Reported measurements

## TmCd (Pm-3m, Z = 1, diffraction)
Lab-measured results
cell volume: 48.43 Å³, or 24.21 Å³ per atom